Simulation summary

We ran r2SCAN+rVV10 on BaZrS3 (space group C2/m) and found that its electron DOS mass m$_{de}$ is 0.30 m0, its N$_c$ at 300 K is 4.1e+18 cm⁻³, its spacing of the two lowest CBs is 1.51 eV, its effective hole mass is 0.72 m0, its density-of-states mass m$_d$* for holes is 2.2 m0 and its effective density of states in the valence band at 300 K is 8.3e+19 cm⁻³. When Cr3Ir5 (space group I4/mmm) is calculated with r2SCAN meta-GGA, the Fermi-level density of states is 0.68 per eV per atom. We ran GGA-PBEsol on Nb$_3$W$_3$AlSn (space group No. 146) and found that its electron-phonon resistivity at 300 K is 99 μΩ-cm. We ran r2SCAN+U on Ruddlesden-Popper Sr3Cr2O7 (space group I4/mmm) and found that its ρ is 5.41 g/cm3 and its formation energy ΔE$_{cp}$ relative to the most competing phases is 14 meV/atom. When ordered KI$_{0.2}$Br$_{0.8}$ (space group No. 139) is calculated with r2SCAN+rVV10, the electron DOS mass m$_{de}$ is 0.38 m0, the N$_c$ at 300 K is 6e+18 cm⁻³, the spacing of the two lowest CBs is 0.60 eV, the effective hole mass is 2.0 m0, the density-of-states mass m$_d$* for holes is 3.6 m0 and the effective density of states in the valence band at 300 K is 1.7e+20 cm⁻³. When Ba$_4$HfAs$_4$ (space group No. 137) is calculated with r2SCAN+rVV10, the upper limit of the phonon spectrum is 242 cm⁻¹, the maximum ω$_{LO}$(Γ) is 242 cm⁻¹, the mean vibrational frequency is 106 cm⁻¹, the Debye temp. (from avg. phonon frequency) is 204 K, the largest phonon band gap is 72 cm⁻¹ and the zero-point energy is 19.8 meV/atom. When Ca2MnTaO6 (space group P-1) is calculated with r2SCAN+U shifted to the HSE06 gap, the refractive index extrapolated to infinite wavelength is 2.06, the electronic contribution to the dielectric constant is 4.26, the refractive index at a wavelength of 589 nm is 2.12, the long-wavelength birefringence is 0.094, the birefringence (λ = 589 nm) is 0.111 and the V$_d$ is 27. We ran OFR2 on FeB (space group Pnma) and found that its net magnetization is 0.6 μ_B/atom. In the lab, it shows a saturation moment per atom of 0.55 μB (beta-FeB type, 4 K, magnetometry).